Calculations on orthorhombic KInTe$_2$O$_6$ in Pnma with vdW-DF-cx yield a computed VBM–CBM gap of 2.72 eV. With DFT-PBEsol, we obtain for NbO-type WN ((001) biaxial strain, ε = +2%) a computed VBM–CBM gap of 0.00 eV. With DFT-r2SCAN, we obtain for monoclinic Rh$_3$IrMo$_8$Nb$_4$ in Cm (under biaxial strain of +3% in the (001) plane, other dimensions fixed) a computed VBM–CBM gap of 0.00 eV. Calculations on tetragonal PdWNb$_6$ in I4/mmm with DFT-HSE06 yield a computed VBM–CBM gap of 0.00 eV. With DFT-HSE06, we obtain for tetragonal Tl$_4$LiF$_5$ in I4/m a computed VBM–CBM gap of 3.26 eV. With DFT-HSE06, we obtain for monoclinic Ga$_4$Y in P2$_1$/m a computed VBM–CBM gap of 0.00 eV. Calculations on rhombohedral Mg$_3$Li$_2$GeSi in R3m with DFT-r2SCAN yield a computed VBM–CBM gap of 0.25 eV. With DFT-HSE06, we obtain for triclinic Ti$_3$ZrB$_2$ in P$\bar{1}$ ((100) biaxial strain, ε = +1.5%) a computed VBM–CBM gap of 0.00 eV. With DFT-HSE06, we obtain for rhombohedral BiInAg$_2$Cl$_6$ in R3 a computed VBM–CBM gap of 3.71 eV. Calculations on Ba4PtO in Cmcm with DFT-HSE06 yield a computed VBM–CBM gap of 0.00 eV. In experiments on Ta2MgO6 (P42/mnm), the optical gap is 4.28 eV (at an unstated temperature, from the absorption edge in transmission, on a single crystal). With optB88-vdW, we obtain for trirutile Ta$_2$MgO$_6$ ((001) biaxial strain, ε = -3%) a computed VBM–CBM gap of 3.13 eV. Experiment gives As (grey amorphous) a band gap of 1.2 eV (300 K). With HSE06+D3(BJ), we obtain for gray As in R$\bar{3}$m a computed VBM–CBM gap of 0.00 eV. With evGW0@r2SCAN, we obtain for tetragonal Hg$_4$PbSe$_4$Te in I$\bar{4}$m2 a computed VBM–CBM gap of 0.32 eV. Calculations on monoclinic Tl(NH3)2Br in C2/c with DFT-HSE06 yield a computed VBM–CBM gap of 4.46 eV. With DFT-HSE06, we obtain for M-type TaLuO$_4$ in C2/c a computed VBM–CBM gap of 5.65 eV. With DFT (LDA), we obtain for Ni2In in Pnma a computed VBM–CBM gap of 0.00 eV. With DFT-HSE06, we obtain for tetragonal Al$_2$MgTe$_4$ in I$\bar{4}$ a computed VBM–CBM gap of 2.93 eV. Calculations on monoclinic FeCuNa$_2$O$_4$ in P2/m with DFT-HSE06 yield a computed VBM–CBM gap of 1.80 eV. With DFT-HSE06, we obtain for tetragonal InPt$_6$Co in P4/mmm a computed VBM–CBM gap of 0.00 eV. With DFT-HSE06, we obtain for rhombohedral BiAg$_2$CsCl$_6$ in R3 a computed VBM–CBM gap of 3.83 eV. With DFT-HSE06, we obtain for orthorhombic Ti$_4$CrLaBa$_4$O$_{15}$ in Cmmm a computed VBM–CBM gap of 2.93 eV. When YbAlB4 (Pbam) is measured, the band gap is 0 eV (a metal, no gap). With DFT-r2SCAN, we obtain for YbAlB4 in Pbam a computed VBM–CBM gap of 0.00 eV. Calculations on monoclinic Sn$_4$Au$_4$Ba in C2/m with DFT-r2SCAN yield a computed VBM–CBM gap of 0.00 eV. Calculations on a (110) slab of BiFr$_3$ (thickness ≈ 10 Å, Li substituted for the outermost Fr) with DFT-HSE06 yield a computed VBM–CBM gap of 0.00 eV. Calculations on orthorhombic FeI$_3$Cl$_4$ in Imm2 with DFT-HSE06 yield a computed VBM–CBM gap of 1.99 eV. With DFT-r2SCAN, we obtain for orthorhombic Cu$_3$Ge ((001) biaxial strain, ε = +1.5%) a computed VBM–CBM gap of 0.00 eV. Calculations on rhombohedral Sr$_4$N$_2$HBr in R$\bar{3}$m with DFT-HSE06 yield a computed VBM–CBM gap of 2.90 eV. With DFT-r2SCAN, we obtain for trigonal LaCa$_2$S$_3$ in P$\bar{3}$m1 a computed VBM–CBM gap of 0.00 eV. With DFT-HSE06, we obtain for triclinic Mn$_3$TeO$_8$ in P1 a computed VBM–CBM gap of 2.23 eV. Calculations on tetragonal Ga$_4$Rh$_5$Ta in P4/mmm with DFT-r2SCAN yield a computed VBM–CBM gap of 0.00 eV. Calculations on rhombohedral AlGaB$_2$N$_4$ in R3m (pressurized to 6 GPa) with DFT-PBEsol yield a computed VBM–CBM gap of 2.53 eV. Calculations on monoclinic MoCeBaN$_4$ in P2$_1$/m with DFT-HSE06 yield a computed VBM–CBM gap of 2.27 eV.